First-principles data

crystal & space group & case & expt. & functional & remark & atomic volume [A^3/atom] \\
\hline
RbCd6 & #162 & - & - & r2SCAN+rVV10 & - & 29.6 \\
Ca2MgH6 & #225 & - & - & r2SCAN & - & 10.8 \\
Sn8Si17O32S18 & #164 & - & - & r2SCAN+rVV10 & - & 17.7 \\
NaPbBiSe3 & Pm & - & - & r2SCAN+rVV10 & - & 27.3 \\
tetragonal CaMnO3 & - & - & - & r2SCAN & - & 10.2 \\
MnAs2O6 & #162 & - & - & r2SCAN+U & - & 10.5 \\
TlMgCl3 & #62 & - & - & r2SCAN & - & 25.0 \\
MnFe4CoSi2 & R3m & - & - & r2SCAN & - & 11.1 \\
LiMgGaH6 & #5 & - & - & PBEsol & - & 10.1 \\
SrPbSeS & #160 & - & - & r2SCAN+rVV10 & - & 28.3 \\
Ir3Pt & P-6m2 & - & - & LDA & - & 14.2 \\
TaMoW2 & P4/mmm & - & - & r2SCAN & - & 16.3 \\
GaO & #194 & - & - & r2SCAN+rVV10 & - & 12.7 \\
ZnSe & - & - & volume = 22.55 Å³/atom (diffraction) & PBE+D3 & - & 22.7 \\
Co3NiSi8 & #166 & biaxial ε_∥ = +2%, (10-10) plane & - & GFN1-xTB (tight binding) & - & 14.2 \\
Ba4CrO5 & #129 & - & - & r2SCAN+U & - & 19.1 \\
rhombohedral Sb & - & biaxial ε_∥ = -2%, (0001) plane & unstrained Sb (R-3m): volume = 30.14 Å³/atom (diffraction) & PBEsol & - & 29.4 \\
RbCdSb & #129 & - & - & r2SCAN+rVV10 & - & 33.5 \\
CoAlO3 & R-3 & - & - & r2SCAN & - & 8.5 \\
K2Cd2MnS4 & #15 & - & - & r2SCAN & - & 25.7 \\
Ti2TaRu3 & P4/mmm & - & - & vdW-DF-cx & - & 14.6 \\
AgSnF8 & #13 & - & - & r2SCAN & - & 13.9 \\
B2 NiAl & Pm-3m & - & volume = 11.96 Å³/atom (diffraction) & vdW-DF & - & 12.7 \\
Zr5Ge3C & #193 & - & - & r2SCAN & - & 17.8 \\
2H-WSSe & #186 & biaxial ε_∥ = +1%, (0001) plane & - & GFN1-xTB (tight binding) & doubtful: it relaxed to a cell whose proportions differ from the given one's by over 8% & 18.1 \\
Ga4Te3S & #156 & - & - & PBE+D3(BJ) & - & 27.8 \\
tetragonal BaCu2S2 & - & - & BaCu2S2 (Pnma): volume = 19.67 Å³/atom (diffraction) & r2SCAN & - & 19.1 \\
Cu3Au-type NbIr3 & - & - & volume = 14.75 Å³/atom (diffraction) & PBEsol & - & 14.6 \\
Mo2GeSi & #225 & - & - & LDA & - & 14.0 \\
MgCuP & #198 & spin-unpolarized & - & r2SCAN & - & 16.7 \\
KNb3O8 & #221 & - & KNb3O8 (Cmcm): volume = 14.91 Å³/atom (diffraction) & r2SCAN & - & 10.7 \\
CrB-type CaSi & #63 & - & volume = 24.22 Å³/atom (diffraction) & optB86b-vdW & - & 23.3 \\